Computed values

tetragonal Hf₄NiPt in I422 was studied in DFT-r2SCAN, where its absorption of a small sphere in water (400 to 700 nm) equals 17 μm²/μm³ and its absorption of a small sphere in water (700 to 1350 nm) equals 4.1 μm²/μm³. Within DFT-r2SCAN, TeO2 in Fdd2 is found to have a static dielectric constant of 17.3. Experiment gives TeO2 (P41212) a static permittivity of 23.4 (single crystal, 298 K). Within DFT-r2SCAN, a (100)-oriented surface of cubic Sm₃Au₃Bi₄ in I-43d is found to have a surface energy of 0.91 J/m². BaAuF6 in P-1 was studied in DFT-r2SCAN, where its field gradient Vzz (Ba) equals -9.47 ×10²¹ V/m², its field gradient's asymmetry (Ba) equals 0.40, its quadrupole coupling size (Ba) equals 54.0 MHz and its highest NQR line (Ba) equals 27.7 MHz. A-type Pr₂O₃ was studied in LAK, where its formation energy equals -3.58 eV per atom. Experiment gives it a formation enthalpy of -1810 kJ/mol (powder, 298 K, solution calorimetry). rhombohedral Rb₃CeNp₃S₈ in R-3m was studied in r²SCAN+rVV10, where its sizes of spin moments (with spin-orbit coupling, Ce) equals 0.80 μB, its sizes of spin moments (with spin-orbit coupling, Np) equals 3.32 μB and its net spin moment (with spin-orbit coupling) equals 11.61 μB per formula unit. Within SCAN, Nb5Mo3 in P4/mmm (remark: doubtful: the k-mesh, or the interpolation on it, may be too coarse) is found to have a density of states within about 0.2 eV of the Fermi level of 0.802 states/eV per atom. Hf3PtZn2 in P-3m1 was studied in PET-OMat-S (machine-learned potential), where its elastic constant C44 equals 22.66 GPa, its Poisson's ratio (Hill average) equals 0.405, its longitudinal speed of sound in a polycrystal equals 3.564 km/s, its transverse speed of sound in a polycrystal equals 1.421 km/s and its elastic Debye temperature equals 182.2 K. Within DFT-r2SCAN, V₂ZnC MAX phase is found to have an elastic constant (C11) of 332 GPa, an elastic constant (C12) of 115 GPa, an elastic constant (C13) of 101 GPa, an elastic constant (C33) of 288 GPa and an elastic constant (C44) of 115 GPa. Within DFT-r2SCAN, cubic Nb₆NiIr in Pm-3 is found to have a reflectance (450 nm) of 65 %, a reflectance (550 nm) of 66 %, a reflectance (633 nm) of 66 % and a reflectance (650 nm) of 66 %. MgScZnSn in F-43m was studied in HISS, where its density of states within about 0.2 eV of the Fermi level equals 0.565 states/eV per atom and its mean Fermi velocity equals 6.778 10⁵ m/s. monoclinic CaCoPoO₅ in C2/c was studied in r²SCAN+U, where its energy above hull equals 106 meV/atom, its density equals 5.74 g/cm³ and its formation energy with spin-orbit coupling equals -1.520 eV/atom. Within DFT-r2SCAN, tetragonal Sc₅Mg₂Rh₂Pt in P4/mbm is found to have a reflectance (450 nm) of 48 %, a reflectance (550 nm) of 52 %, a reflectance (633 nm) of 58 % and a reflectance (650 nm) of 59 %. A neutral interstitial H atom in trigonal Hf₆CN in P-31c (supercell of 32 atoms) was studied in optB88-vdW, where its density of states within about 0.4 eV of the Fermi level equals 0.695 states/eV per atom. Within DFT-HSE06, triclinic K₂BeSnF₆ in P1 is found to have a computed least direct gap of 5.95 eV, a computed band gap with spin-orbit coupling of 5.89 eV and a computed least direct gap with spin-orbit coupling of 5.93 eV. tetragonal TaNiCu₂ in P4/mmm was studied in PET-OMat-S (machine-learned potential), where its formation energy equals 0.09 eV per atom. orthorhombic V₃Au in Cmmm was studied in DFT-r2SCAN, where its wavelength (dip in reflectance) equals 480 nm and its reflectance (dip in reflectance) equals 55 %. orthorhombic Cu₅Sb₂ in Ibam was studied in DFT-r2SCAN, where its field gradient Vzz (Sb) equals -2.69 ×10²¹ V/m², its field gradient's asymmetry (Sb) equals 0.80, its quadrupole coupling size (Sb) equals 35.3 MHz and its highest NQR line (Sb) equals 9.65 MHz. Within MS-PBEl, a substitutional Pb impurity at the Ag site in tetragonal LaAu₄Ag₂ in I4/mmm (12.5% Pb doping) is found to have a density of states within about 0.4 eV of the Fermi level of 0.424 states/eV per atom. A substitutional H impurity at the O site (3-fold site) in a sheet of PdSeO₃ (substituted fraction x = 1/18) was studied in DFT-r2SCAN (remark: doubtful), where its electron affinity equals 4.78 eV. Within r²SCAN+rVV10, monoclinic BaEuI₂Br₂ in P2/c is found to have an energy above hull of 94 meV/atom, a cohesive energy of 3.90 eV/atom, a density of 4.80 g/cm³ and a formation energy with spin-orbit coupling of -2.140 eV/atom. Within DFT-r2SCAN, tetragonal Pt₅CdAs in P4/mmm is found to have a bulk modulus of 205 GPa. Within DFT-r2SCAN, orthorhombic SrAu₂Si in Cmcm is found to have a colour CIELAB (L*) of 71, a colour CIELAB (a*) of 5, a colour CIELAB (b*) of -1 and a colour CIELAB (C*) of 5. tetragonal Nb₂MoGa in P4₂/mmc (spin-orbit: if heavy) was studied in r²SCAN with the coupling to phonons, where its Sommerfeld coefficient γ in r2SCAN, with any correction for spin-orbit coupling equals 14.26 mJ/(mol K²).